{"compound": "LaMg9Rh2", "space_group": "I41/amd, #141", "method": "r2SCAN meta-GGA", "plasma frequency [eV]": 2.72, "rms Fermi velocity [×10⁵ m/s]": 3.54, "resistivity times mean free path [×10⁻¹⁶ Ω m²]": 25.2, "lowest plasma frequency [eV]": 2.70, "highest plasma frequency [eV]": 2.77, "resistivity times mean free path along best axis [×10⁻¹⁶ Ω m²]": 24.9}
{"compound": "C2H6AlCl3Se", "space_group": "Pbcm", "method": "r2SCAN+rVV10", "field gradient Vzz (Al) [×10²¹ V/m²]": 1.60, "field gradient's asymmetry (Al)": 0.40, "quadrupole coupling size (Al) [MHz]": 5.68, "highest NQR line (Al) [MHz]": 1.66, "field gradient Vzz (C) [×10²¹ V/m²]": 3.61, "field gradient's asymmetry (C)": 0.06}
{"compound": "LiTl2MgCl5", "space_group": "Cmc21", "method": "r2SCAN+rVV10", "energy above hull [meV/atom]": 29, "cohesive energy [eV/atom]": 3.37, "density [g/cm³]": 4.52, "formation energy with spin-orbit coupling [eV/atom]": -1.701}
{"compound": "NbS2F2", "space_group": "P-1", "method": "r2SCAN+rVV10", "hole mass (at 3° from c) [m_e]": 3.2, "hole mass (at 8° from the normal to the ac plane) [m_e]": 12, "hole mass (at 21° from a) [m_e]": 33}
{"compound": "MoPd4Au", "space_group": "Pmmm", "method": "r2SCAN meta-GGA", "field gradient Vzz (Mo) [×10²¹ V/m²]": 4.12, "quadrupole coupling size (Mo) [MHz]": 2.19, "highest NQR line (Mo) [MHz]": 0.658}
{"compound": "cubic indium oxide", "system": "Sn_In-Vac_In complex", "method": "r2SCAN meta-GGA", "binding energy (positive if they attract) (Sn_In(+1) + v_In(-3) → Sn_In–v_In(-2)) [eV]": 1.23}
{"compound": "ErMg2", "space_group": "P63/mmc", "method": "r2SCAN meta-GGA", "volume [Å³/atom]": 25.3, "measured": "volume 25.20 Å³/atom (diffraction)"}
{"compound": "Rb2Pt", "space_group": "Fm-3m", "method": "DFT (PBEsol)", "mean electron effective mass [m_e]": 0.61}
{"compound": "PtCu4Au", "space_group": "Immm, #71", "method": "r2SCAN meta-GGA", "electrons per atom (filled shells, Pt 5d)": 9.3, "band centre from the Fermi level (filled shells, Pt 5d) [eV]": -2.99, "electrons per atom (filled shells, Cu 3d)": 9.8, "band centre from the Fermi level (filled shells, Cu 3d) [eV]": -2.56, "electrons per atom (filled shells, Au 5d)": 9.7, "band centre from the Fermi level (filled shells, Au 5d) [eV]": -4.91}
{"compound": "omeiite (OsAs2)", "method": "revPBE+D3", "lattice constant a [Å]": 5.409, "lattice constant b [Å]": 6.176, "lattice constant c [Å]": 2.987, "measured": "a = 5.406, b = 6.175, c = 2.994 Å (298 K, diffraction, on the paper's own axes)"}
{"compound": "BaAgP", "space_group": "P-6m2, #187", "method": "PET-OMAD-S (machine-learned potential)", "remark": "without LO-TO splitting", "highest zone-center phonon frequency [cm-1]": 222}
{"compound": "LiZn2AlO4", "space_group": "I-42m, #121", "method": "AFQMC", "cohesive energy [eV/atom]": 4.708}